* orthorhombic CrLa2N3 in No. 71: DFT (r2SCAN) principal EFG component Vzz at the La site 3.31 ×10²¹ V/m², asymmetry parameter of the electric field gradient at La 0.53, unsigned quadrupole coupling constant (QCC) of La 16.5 MHz, highest-frequency La NQR line 3.43 MHz, principal EFG component Vzz at the Cr site 10.1 ×10²¹ V/m², asymmetry parameter of the electric field gradient at Cr 0.49
* orthorhombic CoNi5 in No. 38: DFT (r2SCAN) principal EFG component Vzz at the Co site 1.11 ×10²¹ V/m², asymmetry parameter of the electric field gradient at Co 0.75, unsigned quadrupole coupling constant (QCC) of Co 11.3 MHz, highest-frequency Co NQR line 2.28 MHz
* hexagonal Ir3Ta in No. 194: DFT (r2SCAN) principal EFG component Vzz at the Ta site -6.87 ×10²¹ V/m², asymmetry parameter of the electric field gradient at Ta 0.00, unsigned quadrupole coupling constant (QCC) of Ta 526 MHz, highest-frequency Ta NQR line 113 MHz
* triclinic Cl8CsH2Pa in No. 2: r2SCAN+rVV10 principal EFG component Vzz at the H site 2.29 ×10²¹ V/m², asymmetry parameter of the electric field gradient at H 0.01, unsigned quadrupole coupling constant (QCC) of H 0.158 MHz, highest-frequency H NQR line 0.119 MHz
* tetragonal AuCo2Ta2 in No. 127: DFT (r2SCAN) principal EFG component Vzz at the Ta site 19.1 ×10²¹ V/m², unsigned quadrupole coupling constant (QCC) of Ta 1465 MHz, highest-frequency Ta NQR line 307 MHz, principal EFG component Vzz at the Co site 6.10 ×10²¹ V/m², asymmetry parameter of the electric field gradient at Co 0.33
* cubic In3Mg in No. 221: DFT (r2SCAN) principal EFG component Vzz at the Mg site 0.00 ×10²¹ V/m², principal EFG component Vzz at the In site 3.29 ×10²¹ V/m², asymmetry parameter of the electric field gradient at In 0.00, unsigned quadrupole coupling constant (QCC) of In 61.3 MHz, highest-frequency In NQR line 10.2 MHz
* quartz (silica) in No. 154: DFT (r2SCAN) principal EFG component Vzz at the Si site 0.75 ×10²¹ V/m², asymmetry parameter of the electric field gradient at Si 0.57, principal EFG component Vzz at the O site 9.10 ×10²¹ V/m², asymmetry parameter of the electric field gradient at O 0.20, unsigned quadrupole coupling constant (QCC) of O 5.63 MHz, highest-frequency O NQR line 1.68 MHz; vs experiment: SiO2 (P41212): field gradient asymmetry 0.125 (for O), quadrupole coupling 5.3 MHz (for O, for ¹⁷O)
* orthorhombic CF2GdKO3 in No. 70: DFT (r2SCAN) principal EFG component Vzz at the K site -1.93 ×10²¹ V/m², asymmetry parameter of the electric field gradient at K 0.50, unsigned quadrupole coupling constant (QCC) of K 2.81 MHz, highest-frequency K NQR line 1.46 MHz, principal EFG component Vzz at the Gd site -10.1 ×10²¹ V/m², asymmetry parameter of the electric field gradient at Gd 0.95
* NbMn3Pd12 in P4/mmm: DFT (r2SCAN) principal EFG component Vzz at the Nb site -0.92 ×10²¹ V/m², asymmetry parameter of the electric field gradient at Nb 0.00, unsigned quadrupole coupling constant (QCC) of Nb 7.11 MHz, highest-frequency Nb NQR line 1.19 MHz
* orthorhombic Ag2GeS4Sb in No. 31: DFT (r2SCAN) principal EFG component Vzz at the Ag site -3.45 ×10²¹ V/m², asymmetry parameter of the electric field gradient at Ag 0.98, principal EFG component Vzz at the Ge site 4.53 ×10²¹ V/m², asymmetry parameter of the electric field gradient at Ge 0.93, unsigned quadrupole coupling constant (QCC) of Ge 21.5 MHz, highest-frequency Ge NQR line 3.31 MHz
* tetragonal Nb4SnTa3 in No. 123: DFT (r2SCAN) principal EFG component Vzz at the Nb site 3.85 ×10²¹ V/m², asymmetry parameter of the electric field gradient at Nb 0.27, unsigned quadrupole coupling constant (QCC) of Nb 29.8 MHz, highest-frequency Nb NQR line 4.94 MHz, principal EFG component Vzz at the Sn site 1.98 ×10²¹ V/m², asymmetry parameter of the electric field gradient at Sn 0.00
* orthorhombic Cl3La2N in No. 72: DFT (r2SCAN) principal EFG component Vzz at the La site -10.9 ×10²¹ V/m², asymmetry parameter of the electric field gradient at La 0.61, unsigned quadrupole coupling constant (QCC) of La 54.2 MHz, highest-frequency La NQR line 11.2 MHz, principal EFG component Vzz at the N site -0.68 ×10²¹ V/m², asymmetry parameter of the electric field gradient at N 0.07